Reported measurements

Measurements on BaLaGaO4 (P212121, Z = 4, diffraction) yield a cell volume of 431.8 Å³.

By experiment, one obtains for Mn3Cr2Si3O12 (Ia-3d, 160 atoms per cell, diffraction) a cell volume of 1635 Å³.

By experiment, one obtains for TiO2 (anatase, I41/amd, Z = 4, powder, diffraction database) a cell volume of 136.3 Å³.

By experiment, one obtains for HoCo2B2 (ThCr2Si2 type, I4/mmm, 10 atoms per cell) a cell volume of 116.7 Å³.

By experiment, one obtains for PbBrF (P4/nmm, Z = 2) a cell volume of 132.6 Å³.

Measurements on K2Te3 (Pnma, Z = 4, diffraction) yield a cell volume of 754.1 Å³.

By experiment, one obtains for SiC (27H, P3m1, 54 atoms per cell) a cell volume of 558.3 Å³.

Measurements on ScInAg2 (Fm-3m, 16 atoms per cell) yield a cell volume of 303.5 Å³.

Measurements on BaSi2 (P6/mmm, 3 atoms per cell, diffraction) yield a cell volume of 80.61 Å³.

Measurements on TbAs (Fm-3m, Z = 4) yield a cell volume of 197.5 Å³.

Measurements on CrN (cubic, Fm-3m, 8 atoms per cell, 298 K) yield a cell volume of 71.47 Å³.

Measurements on AsF5 (P63/mmc, Z = 2, diffraction) yield a cell volume of 185 Å³.

By experiment, one obtains for LiSnPd2 (Fm-3m, 16 atoms per cell, diffraction) a cell volume of 245.8 Å³.

By experiment, one obtains for K6Be4C6O19 (R-3, hexagonal axes, 210 atoms per cell, diffraction) a cell volume of 2961 Å³.

Measurements on Bi2Se3 (Sb2Te3 type, R-3m, hexagonal axes, 15 atoms per cell) yield a cell volume of 424.5 Å³.

Measurements on HfSiO4 (hafnon (zircon type), I41/amd, Z = 4, synthetic) yield a cell volume of 257.6 Å³.

Measurements on Ba3Sn5 (Cmcm, 32 atoms per cell) yield a cell volume of 1104 Å³.

By experiment, one obtains for CdP2H12C4S4O4 (Pccn, Z = 4, 295 K, diffraction) a cell volume of 1405 Å³.

By experiment, one obtains for Mn3Al9Si (P63/mmc, Z = 2) a cell volume of 378.6 Å³.

Measurements on C7H9F2INS (P-1, 42 atoms per cell, 180 K, diffraction) yield a cell volume of 470.8 Å³.

Measurements on MoO3 (Pnma, 16 atoms per cell, powder X-ray diffraction) yield a cell volume of 202.9 Å³.

By experiment, one obtains for MoN (Bh, P-6m2, Z = 1) a cell volume of 20.04 Å³.

Measurements on MnZrF6 (ordered ReO3 type, cubic, Fm-3m, Z = 4, 298 K) yield a cell volume of 543.7 Å³.

By experiment, one obtains for KSnAs (P63mc, 6 atoms per cell, diffraction) a cell volume of 187.3 Å³.

By experiment, one obtains for TiSe (NiAs type, P63/mmc, Z = 2) a cell volume of 68.57 Å³.

By experiment, one obtains for NiCr2O4 (tetragonal distorted spinel, I41/amd, 28 atoms per cell, powder, 100 K, synchrotron XRD) a cell volume of 286.5 Å³.

Measurements on TiH16C6N2OF6 (P-1, 64 atoms per cell, 293 K, diffraction) yield a cell volume of 551.6 Å³.

Measurements on EuS (NaCl type (B1), Fm-3m, 8 atoms per cell) yield a cell volume of 211.4 Å³.

By experiment, one obtains for PbTe (rocksalt, Fm-3m, 8 atoms per cell, single crystal, 150 K, single-crystal x-ray diffraction) a cell volume of 267.3 Å³.

By experiment, one obtains for Rh2P (C1, Fm-3m, 12 atoms per cell, powder, X-ray diffraction) a cell volume of 166.2 Å³.

By experiment, one obtains for Si3N4 (β, P63/m, Z = 2) a cell volume of 145.9 Å³.

Measurements on NaSr2CrF8 (P21/c, Z = 4, diffraction) yield a cell volume of 667.5 Å³.